Calculated properties

InTlCl2 (#11)
functional: r2SCAN+rVV10
density: 5.59 g cm⁻³
crystal binding energy relative to isolated atoms: 3.00 eV per atom

CaBe2B2O6 (#2)
functional: r2SCAN+rVV10
bulk modulus B_0: 127 GPa

MgLaNSe (#156)
functional: r2SCAN, for one domain at 0 K
unsigned longitudinal piezoelectric modulus d in the c direction: 4.4 pC/N

Ir2CaLi2 (#139)
functional: r²SCAN
maximum local moment m_max: 0.62 μ_B
magnetization: 0.19 T
abs(P(E_F)): 50 %
energy by which FM order is favored over the best competing order: 10 meV per magnetic atom

tetragonal CaC2, +1% axial strain in the [110] direction
functional: PET-OMAD-S (machine-learned potential)
volume per atom: 16 Å³/atom
observed: unstrained CaC2 (P-1): volume = 16.32 Å³/atom (diffraction)

MgAlBO4 (I-4)
functional: r²SCAN
density: 2.94 g cm⁻³
observed: MgAlBO4 (sinhalite, Pnma): density = 3.42 g/cm³ (specific gravity of mineral)

K3SbS4 (I-43m)
functional: r²SCAN
density: 2.62 g cm⁻³
formation energy ΔE_cp relative to the most competing phases: 7 meV/atom
crystal binding energy relative to isolated atoms: 3.18 eV per atom

Tb3Ni4Cd2 (Amm2)
functional: r²SCAN
density: 9.32 g cm⁻³
formation energy ΔE_cp relative to the most competing phases: 75 meV/atom
N(E_F): 0.67 per eV per atom

defect chalcopyrite Al2HgSe4 (#82)
functional: r²SCAN
density: 5.19 g cm⁻³
formation energy ΔE_cp relative to the most competing phases: -36 meV/atom
crystal binding energy relative to isolated atoms: 3.37 eV per atom
observed: Al2HgSe4 (spinel, Fd-3m): density = 6.06 g/cm³ (metastable high-pressure phase, X-ray density)

SnGeSi10 (#8), under biaxial strain of -1.2% in the (001) plane
functional: GFN1-xTB (tight binding)
strain-induced change in total energy: 3.391 meV/atom
average in-plane normal stress (+ tensile, − compressive): -1.989 GPa

AlNaSi2S6 (#19), temperature: 300
functional: Boltzmann equation in PET-MAD, on a structure that the potential relaxed and DFT didn't
mean ratio of phonon linewidth to phonon frequency at room temperature from the Boltzmann equation with MLIP force constants: 10.5 %

rutile-type SiO2
functional: r²SCAN
bulk modulus B_0: 311 GPa
observed: bulk modulus = 298 GPa (stishovite, isothermal, Birch-Murnaghan fit with K' = 0.7, static compression X-ray diffraction)

gamma-InSe (#160), -2% axial strain in the [0001] direction
functional: LDA
remark: doubtful: the gap is so narrow that the bands may be crossed or inverted
calculated band gap: 0.1 eV
observed: unstrained InSe (γ, R3m): band gap = 1.26 eV (single crystal, 300 K, direct)

zinc-blende CuBr
functional: vdW-DF-cx
density: 5.35 g cm⁻³
observed: density = 5.26 g/cm³ (sphalerite, shock-synthesized, metastable contracted cell)

NaPF6 (#225)
functional: r2SCAN, of the electrons alone, at long wavelengths
RI: 1.284
birefringence Δn: 0.000

TaZr2SbN4 (#187)
functional: GGA-PBEsol
formation energy: -1.0 eV per atom

Sn2CuPt (#58), under biaxial strain of +1.5% in the (001) plane
functional: PET-OMAD-S (machine-learned potential)
strain-induced change in total energy: 4.014 meV/atom
average in-plane normal stress (+ tensile, − compressive): 2.242 GPa

CuYAs2 (#129)
functional: PET-OMAD-S (machine-learned potential)
remark: without LO-TO splitting
maximum zone-center phonon frequency (no LO-TO splitting): 217 cm-1

CrSiSe3 (#148)
functional: r2SCAN+rVV10
effective hole mass m_h* along the direction of largest mass: 15.37 mₑ
separation ΔE between the top valence band and the next lower band at the hole band edge: 0.00 eV
smallest vertical gap to the next band up among states near the conduction band edge: 0.24 eV
minimum energy spacing between the highest and second-highest valence bands near the band edge: 0.00 eV

LaZnAl3 (I4mm)
functional: r²SCAN
formation energy: -0.5 eV per atom

MnPSe3 (#148), ultrathin sheet, 1 ML
functional: rev-vdW-DF2
remark: not the ground state
energy of cleavage: 0.3 J/m^2

Li4NiWO6 (C2)
functional: GGA-PBE
maximum local moment m_max: 1.54 μ_B
magnetization: 0.22 T
energy by which FM order is favored over the best competing order: 0.0 meV per magnetic atom

InDy2Ge2 (#127)
functional: r²SCAN
formation energy: -0.8 eV per atom

β-Sn (#141)
functional: r²SCAN
density: 7.15 g cm⁻³
formation energy ΔE_cp relative to the most competing phases: 126 meV/atom
crystal binding energy relative to isolated atoms: 3.13 eV per atom
N(E_F): 0.44 per eV per atom
observed: density = 7.287 g/cm³ (near STP), cohesive energy = 3.13 eV per atom (0 K)